Calculated properties

At the PET-OMAD-S (machine-learned potential) level, Ta4Re (No. 87) shows an atomic volume of 17.0 Å³/atom.
At the r²SCAN level, ScTiSi (No. 189) shows a formation enthalpy of -0.67 eV/atom.
According to r²SCAN, HfNb2Mn (No. 71) has a C11 of 304 GPa, a C12 of 123 GPa, a C13 of 98.4 GPa, a C22 of 251 GPa, a C23 of 141 GPa and a C33 of 264 GPa.
According to r²SCAN, Ti4ZnSi7 (No. 119) has a shear modulus μ of 108 GPa, an E of 255 GPa, a Poisson's ratio σ of 0.18, a calculated density of 4.38 g/cm3, a hydrostatic bulk modulus of 132 GPa and a Ranganathan–Ostoja-Starzewski anisotropy index of 0.40.
At the HSEsol level, BaZnOSe (No. 63) shows an atomic volume of 20.2 Å³/atom.
According to PET-OMAD-S (machine-learned potential), ZrCu2In (No. 225) (at p = 6 GPa) has an atomic volume of 15.2 Å³/atom. In the lab, ZrCu2In (Fm-3m) at ambient pressure shows a volume of 16.15 Å³/atom (diffraction).
At the r²SCAN level, CaRuCuSi2 (No. 119) (-1.5% equibiaxial strain in (001), other strain components zero) shows a D(E) averaged from about 0.2 eV below to about 0.2 eV above EF of 0.514 states/eV per atom and an average in-plane stress (tensile positive) of -3.987 GPa.
At the HSE06 with spin–orbit coupling level, diantimony trisulfide (Sb2S3) (No. 12) shows an intrinsic carrier concentration at 900 K of 4.9e+15 cm⁻³.
According to r²SCAN, Sr3Fe2CoZn3As6 (No. 59) has a largest atom-resolved magnetic moment of 2.90 Bohr magnetons and a saturation magnetization of 0.00 T.
At the HSE level, Mg3(BO3)(CO3)(OH) (P-1) shows a calculated minimum direct band gap of 7.50 eV, a calculated density of 2.89 g/cm3 and an energy above the convex hull of competing phases of 28 meV atom⁻¹.
At the SCAN level, KAuTe2 (No. 127) shows an atomic volume of 33.4 Å³/atom.
According to rev-vdW-DF2, TiNAt (No. 59) has an incompressibility of 44 GPa.
According to r²SCAN+rVV10 shifted to the HSE06 gap, C12H5Cl5 (No. 2) has a long-wavelength limit of the optical refractive index n∞ of 1.85, a clamped-ion dielectric permittivity ε(∞) of 3.43, a n(589 nm) of 1.91, a Δn(λ → ∞) of 0.352, a birefringence at 589 nm of 0.405 and an Abbe value of 20.
According to r²SCAN+rVV10, RbNa3Ca4Br12 (No. 204) has a highest nuclear quadrupole resonance frequency of bromine of 27.8 MHz.
According to r²SCAN, CaLaInSn (No. 47) has an ωp of 3.64 eV, a Fermi-surface rms average of vF of 5.81 ×10⁵ m/s, a ρ·λ of 22.8 ×10⁻¹⁶ Ω m², a lowest free-carrier plasma energy of 3.50 eV, a largest intraband plasma frequency of 3.77 eV and a resistivity–mean free path product along the best axis of 21.7 ×10⁻¹⁶ Ω m².
At the r²SCAN+rVV10 with HSE06 band edges level, Ag_In in AgInTeSe (No. 9) (at the allowed chemical potentials that minimize its formation energy) (remark: further charges may be stable) shows a defect formation energy E^f for a mid-gap Fermi level of 1.06 eV.
According to GGA-PBEsol, HfIrCoIn (No. 44) has a D(E) averaged from about 0.4 eV below to about 0.4 eV above EF of 0.460 states/eV per atom, a spin polarisation near the Fermi level of 25.73 %, a largest normal-mode wavenumber at the simulation cell's Brillouin-zone center of 195.7 cm-1 and a maximum local spin moment of 0.976 Bohr magnetons.
At the r²SCAN+rVV10 level, tritin octafluoride (Sn3F8) (No. 14) shows a minimum tin–fluorine bond distance d_min of 1.96 Å.
At the HSE level, Zr4PdPtSi4 (No. 12) shows a calculated VBM–CBM gap of 0.00 eV.
According to r²SCAN, Cu2ZnGa (No. 59) has an optical dielectric constant (real part, 633 nm) of 3.6 and an ε2 at 633 nm of 14.
At the r²SCAN+rVV10 level, La4PtPS2 (No. 10) shows a shear modulus μ of 31.3 GPa, an E of 83.0 GPa, a Poisson's ratio σ of 0.32, a calculated density of 6.62 g/cm3, a hydrostatic bulk modulus of 78.6 GPa and a Ranganathan–Ostoja-Starzewski anisotropy index of 0.34.
According to r²SCAN+rVV10, rock-salt strontium monoselenide (No. 225) has a calculated density of 4.55 g/cm3, an energy above the convex hull of competing phases of -471 meV atom⁻¹ and a cohesive energy of 4.71 eV/atom. As measured, SrSe (Fm-3m) has a density of 4.54 g/cm³ and a cohesive energy of 191 kcal/mol (298 K).
According to GGA-PBEsol, R-diniobium pentoxide (uniaxial ε_[001] = -3%, ε⊥ = 0) (remark: without LO-TO splitting) has a highest-frequency Γ mode without LO–TO splitting of 829 cm-1. Measurements on unstrained Nb2O5 (N, C2/m) find a highest zone-centre phonon of 995 cm⁻¹ (298 K).
At the GGA-PBEsol level, Na2AgAsO4 (No. 82) shows a lowest Γ-point phonon frequency excluding acoustic modes (imaginary reported as negative) of -38.17 cm-1, a relative permittivity εr (electronic contribution, averaged over directions) of 3.404, a long-wavelength index of refraction (isotropic average) of 1.845 and a birefringence Δn (ne − no) of -0.049.
At the GGA-PBEsol level, RePd6Au2 (No. 12) ((010) biaxial strain, ε = +0.5%) shows a calculated VBM–CBM gap of 0.00 eV.
According to r²SCAN+rVV10, MFM-300(V(IV)) (C16H6O10V2) has a 2p orbital population per O atom (occupied states) of 4.7 and a VBM-referenced center of mass of the occupied O 2p partial DOS of -4.72 eV.
At the r²SCAN level, La4Rh2Pd5 (P2/m) shows a resistivity × MFP, worst axis of 36.4 ×10⁻¹⁶ Ω m².
At the r²SCAN level, HfTi2S (No. 63) shows an incompressibility of 150 GPa.
According to r²SCAN, a (2 1 0)-oriented Ti2NbTc surface (No. 225) has an electron work function of 3.82 eV.
At the r²SCAN+SOC level, Heusler MnCo2Ge shows a D(E) averaged from about 0.2 eV below to about 0.2 eV above EF of 0.323 states/eV per atom, a maximum local spin moment of 3.261 Bohr magnetons and a maximum absolute site-resolved orbital moment m_orb of 0.021 Bohr magnetons. As measured, MnCo2Ge (Fm-3m) has an ordered moment of 3.61 μB (for Mn, spin moment, neutron scattering).
According to r²SCAN, YNbNi2Sn2 (Pmn21) has an electron density-of-states effective mass of 1.6 mₑ, an effective DOS Nc (T = 300 K) of 5.2e+19 cm⁻³, a CB1–CB2 separation of 0.00 eV, a hole effective mass of 1.2 mₑ, a DOS effective mass m*_DOS (holes) of 2.1 mₑ and an effective density of states for holes at room temperature of 7.7e+19 cm⁻³.
According to r²SCAN, Ga2Ti5N3 (No. 166) has a superconducting gap Δ of 0.59 meV, a relative spread of SC gap values of 110 %, a superconducting London penetration depth of 83 nm, a coherence length in the superconducting state of 63 nm, a γ (with electron-phonon mass enhancement) of 20 mJ/(K² mol of formula units) and a spin-summed Fermi-level DOS of 0.54 per eV per atom.